Simulation summary

ordered Sc$_{0.25}$In$_{0.5}$Al$_{0.25}$N (space group No. 65), under uniaxial strain of -1% in the [001] direction
functional: DD-RSH-CAM
theoretical smallest direct gap: 2.188 eV

MgCd3SeTe3 (space group Amm2)
functional: LAK
theoretical smallest direct gap: 1.396 eV

CuCoS$_2$ (space group No. 166)
functional: HISS
theoretical smallest direct gap: 3.023 eV
hole mass (harmonic mean over directions): 0.531 m_e

InAlPAs (space group Cm)
functional: PBEsol+D3
theoretical smallest direct gap: 1.152 eV

AgTaCl$_6$ (space group No. 148), (0001) in-plane biaxial strain of +1.5%
functional: RS-DDH+SOC
theoretical smallest direct gap: 4.152 eV

In2Al3P5 (space group I-4m2)
functional: revPBE0
theoretical smallest direct gap: 3.143 eV

CdSn$_2$I$_6$ (space group No. 12), under uniaxial strain of -0.5% in the [100] direction
functional: HISS
theoretical smallest direct gap: 2.752 eV

Lu$_2$C$_3$N$_6$ (space group No. 155), (10-10) in-plane biaxial strain of +0.75%
functional: HISS
theoretical smallest direct gap: 5.572 eV

LuScB2O6 (space group R-3), +0.5% uniaxial strain along [0001]
functional: HSE06
theoretical smallest direct gap: 6.579 eV
energy relative to the unstrained cell: 0.117 meV/atom
uniaxial stress, positive in tension: 0.709 GPa

Na2Ag2SeTe (space group P-6m2)
functional: r²SCAN0
theoretical smallest direct gap: 1.439 eV

ZnAlSbTe (space group No. 160), under uniaxial strain of +1% in the [1-100] direction
functional: HSE06
theoretical smallest direct gap: 1.967 eV

TiSiO$_4$ (titanium orthosilicate) (space group No. 82)
functional: r²SCAN
theoretical smallest direct gap: 4.787 eV

ordered Ga$_{0.5}$Al$_{0.5}$N (space group No. 31)
functional: r²SCAN
theoretical smallest direct gap: 3.435 eV

Pb3Zn2Se5 (space group C2/m), on the lattice of Pb3Zn2S5
functional: r²SCAN
theoretical smallest direct gap: 0.408 eV

MgGa$_2$SSe$_3$ (space group No. 1), under uniaxial strain of +2% in the [001] direction
functional: mTASK
theoretical smallest direct gap: 3.810 eV

Na2FeC5N6H4O3 (space group Pnnm), -2% biaxial strain in the (001) plane
functional: HSE06
theoretical smallest direct gap: 4.023 eV
hole mass (harmonic mean over directions): 4.272 m_e
experiment: unstrained Na2FeC5N6H4O3 (Pnnm): optical gap 2.5 eV (single crystal, along c, 100 K, polarized absorption)

GeSe$_2$ (germanium(IV) selenide) (space group No. 92), sheared by +1.5% between the [100] and [001] axes
functional: r²SCAN
theoretical smallest direct gap: 1.825 eV
experiment: unstrained GeSe2 (P21/c): band gap 2.5 eV (crystalline)

PbSb$_2$S$_4$ (space group No. 166)
functional: HSE06
theoretical smallest direct gap: 0.981 eV
experiment: PbSb2S4 (zinkenite, F5_6 orthorhombic, Pnma): band gap 1.13 eV (300 K, photoconductivity spectra)

Sc$_2$In$_3$YN$_6$ (space group No. 156)
functional: HSE06
theoretical smallest direct gap: 2.539 eV

orthorhombic iron disilicide, (100) in-plane biaxial strain of +3%
functional: PBEsol0
theoretical smallest direct gap: 2.443 eV
energy relative to the unstrained cell: 33.02 meV/atom
mean in-plane stress, positive in tension: 14.13 GPa
experiment: unstrained FeSi2 (β, Cmce): smallest direct gap 0.87 eV (298 K, optical measurements)

ordered AlP$_{0.5}$As$_{0.25}$Sb$_{0.25}$ (space group No. 156)
functional: r²SCAN
theoretical smallest direct gap: 0.844 eV

HfSSe (space group No. 186), under uniaxial strain of +1.5% in the [1-100] direction
functional: QSGW
theoretical smallest direct gap: 2.741 eV

MgZrN$_2$, film with its surfaces parallel to the (001) planes, ~11 Å thick ({11-20} of the parent hexagonal lattice)
functional: HSE06
theoretical smallest direct gap: 2.518 eV

Cs$_2$SnP$_2$ (space group No. 72)
functional: r²SCAN+SOC
theoretical smallest direct gap: 1.973 eV